With DFT-PBE, we obtain for YPb2TaO6 in P4/mmm (remark: without LO-TO splitting) a highest optical phonon frequency at Γ of 773 1/cm.

With DFT-PBE, we obtain for oldhamite (CaS) (remark: without LO-TO splitting) a highest optical phonon frequency at Γ of 215 1/cm. In experiments on it, the highest zone-centre phonon is 229 cm⁻¹ (single crystal, infrared reflection).

Calculations on CN2Ti2V in P3m1, trigonal with DFT-PBEsol (remark: without LO-TO splitting) yield a highest optical phonon frequency at Γ of 680 1/cm.

Calculations on N3VW2 in P-6m2, hexagonal with PET-OMat-S (machine-learned potential) (remark: without LO-TO splitting) yield a highest optical phonon frequency at Γ of 552 1/cm.

Calculations on MoRuTi2 in P4/mmm, tetragonal with PET-OMAD-S (machine-learned potential) (remark: without LO-TO splitting) yield a highest optical phonon frequency at Γ of 318 1/cm.

Calculations on AuPd2In in P-3m1 with PET-OMAD-S (machine-learned potential) (remark: without LO-TO splitting) yield a highest optical phonon frequency at Γ of 218 1/cm.

Calculations on Au2PdSn in P-6m2 with DFT-PBEsol (remark: doubtful; without LO-TO splitting) yield a highest optical phonon frequency at Γ of 173 1/cm.

Calculations on C2MoTa in P-3m1, trigonal with DFT-r2SCAN (remark: without LO-TO splitting) yield a highest optical phonon frequency at Γ of 647 1/cm.